Compound & Symmetry & Case & Method & Remark & ω_max(Γ) [cm-1] & measured \\
\hline
Au3PdSr4 & Pmm2, orthorhombic & - & MACE-MPA-0 (machine-learned potential) & without LO-TO splitting & 117 & - \\
PtAuAs2 & P-3m1 & - & PET-OMat-S (machine-learned potential) & without LO-TO splitting & 162 & - \\
WLuBa2O6 & C2/m, monoclinic & - & DFT (r2SCAN) & without LO-TO splitting & 799 & - \\
Zn3Ag2Sc & P6/mmm, hexagonal & - & DFT-PBEsol & without LO-TO splitting & 268 & - \\
Ru7Ti & P-6m2, hexagonal & - & SevenNet-0 (machine-learned potential) & without LO-TO splitting & 235 & - \\
Zn3SSe2 & Cmc21, orthorhombic & - & DFT (r2SCAN) & without LO-TO splitting & 311 & - \\
MgMo5Te8 & F-43m & - & MACE-MPA-0 (machine-learned potential) & without LO-TO splitting & 299 & - \\
Co2GaGe & Fm-3m & +4.5% biaxial strain in the (001) plane & hybrid DFT (HSE06) & without LO-TO splitting & 217 & - \\
ZnHg2MgCd2S6 & Cm, monoclinic & -3% (001) biaxial strain, out-of-plane dimension fixed & DFT-PBEsol & without LO-TO splitting & 391 & - \\
2H-plumbous iodide & - & - & r²SCAN+rVV10 & without LO-TO splitting & 114 & PbI2 (P-3m1): highest zone-centre phonon = 93.97 cm⁻¹ (film, Raman spectroscopy) \\
MgCuO2 & I41/amd, tetragonal & - & DFT (r2SCAN) & without LO-TO splitting & 609 & - \\
K2PuCl6 & C2/m & - & DFT (r2SCAN) & without LO-TO splitting & 298 & - \\
BiSbAlS4Br & Cm, monoclinic & biaxial ε_∥ = -1.6%, (001) plane & rVV10 & without LO-TO splitting & 328 & - \\
Al4PAs2Sb & P-42m, tetragonal & +2.4% [110] uniaxial strain & DFT (r2SCAN) & without LO-TO splitting & 397 & - \\
SnZrHfS6 & Cm, monoclinic & +2% (001) biaxial strain, out-of-plane dimension fixed & r²SCAN+D3(BJ) & without LO-TO splitting & 331 & - \\
PrP5 & P21/m & - & DFT (r2SCAN) & without LO-TO splitting & 500 & - \\
AlCdBa & I4/mmm, tetragonal & - & hybrid DFT (HSE06) & without LO-TO splitting & 220 & - \\
Mo4NbAl & P-3m1, trigonal & - & HSEsol & without LO-TO splitting & 394 & - \\
MoPt2 & I4/mmm & - & DFT-PBEsol & without LO-TO splitting & 174 & - \\
AuPdZr2 & Fm-3m, cubic & - & DFT-PBEsol & without LO-TO splitting & 172 & - \\
AlGaLi2Se2S2 & C2, monoclinic & - & DFT (r2SCAN) & without LO-TO splitting & 443 & - \\
ordered In0.6Ga0.4As & R3m, rhombohedral & +3% (0001) biaxial strain, out-of-plane dimension fixed & DFT (r2SCAN) & without LO-TO splitting & 250 & unstrained In0.6Ga0.4As (alloy, F-43m): highest zone-centre phonon = 255 cm⁻¹ (far-infrared reflectivity) \\
natrite (disodium carbonate) & - & - & DFT (r2SCAN) & has imaginary modes; without LO-TO splitting & 1457 & Na2CO3 (C2/m): highest zone-centre phonon = 1425 cm⁻¹ (film, 80 K, infrared absorption) \\
Zr8Sc & P6/mmm, hexagonal & - & PET-MAD-S 1.6 (machine-learned potential) & without LO-TO splitting & 184 & - \\